compound & symmetry & case & measured & method & volume [Å³ per atom] \\
\hline
beta-GaS & P63/mmc & - & volume = 21.57 Å³/atom (diffraction) & HSE06+D3 & 22.0 \\
trigonal C4 Si1 Ti1 W2 & No. 156 & - & - & HSE & 12.1 \\
triclinic Cl2 Pt1 S1 & No. 2 & (100) biaxial strain, ε = +1.2% & - & r2SCAN+rVV10 & 22.9 \\
hexagonal As2 Ba1 Ti1 & No. 194 & - & - & GGA-PBEsol & 23.8 \\
cubic Rh1 Ti1 V2 & No. 216 & - & - & r²SCAN & 14.2 \\
hexagonal In1 La1 Zn1 & No. 194 & - & - & r²SCAN & 25.3 \\
orthorhombic F48 N8 Nb1 O16 Sb7 & No. 71 & - & - & optB86b-vdW & 13.7 \\
trigonal As1 H2 O6 P1 Zr1 & No. 143 & - & - & r2SCAN+D3(BJ) & 12.8 \\
triclinic P2 S6 V1 & No. 1 & - & - & r2SCAN+rVV10 & 21.2 \\
tetragonal As1 B2 N1 & No. 115 & - & - & LDA & 9.3 \\
cubic KNbO$_{3}$ & - & - & KNbO3 (P4mm): volume = 12.98 Å³/atom (diffraction) & MACE-MPA-0 (machine-learned potential) & 13.4 \\
rhombohedral Ag1 Cu2 Sn4 & No. 166 & - & - & r²SCAN & 21.3 \\
MgPd2CuH & P4/mmm & - & - & r²SCAN & 11.9 \\
rhombohedral Mo1 Zn2 & No. 166 & - & - & GGA-PBEsol & 14.4 \\
monoclinic Ga7 Ta3 & No. 12 & - & - & r²SCAN & 15.8 \\
tetragonal Au1 Mn1 Zn1 & No. 107 & - & - & r²SCAN & 15.7 \\
monoclinic Bi2 Si1 Ta3 & No. 12 & - & - & r2SCAN+rVV10 & 21.9 \\
orthorhombic Se3 Sr1 Te1 & No. 62 & - & - & r2SCAN+rVV10 & 26.9 \\
tetragonal Ag1 B1 Pd1 Pt2 & No. 123 & - & - & r²SCAN & 14.6 \\
tetragonal Ag3 In4 La2 Mg1 & No. 115 & - & - & r²SCAN & 24.9 \\
orthorhombic Co2 O4 Sr1 & No. 59 & spin-paired calculation & - & r2SCAN+U & 11.5 \\
KMgSb & P4/nmm & - & volume = 31.65 Å³/atom (diffraction) & r2SCAN+rVV10 & 31.4 \\
rhombohedral As2 Cu3 Rb3 & No. 166 & - & - & r2SCAN+rVV10 & 26.3 \\
monoclinic Au2 Na2 Si1 & No. 15 & - & - & r²SCAN & 21.4 \\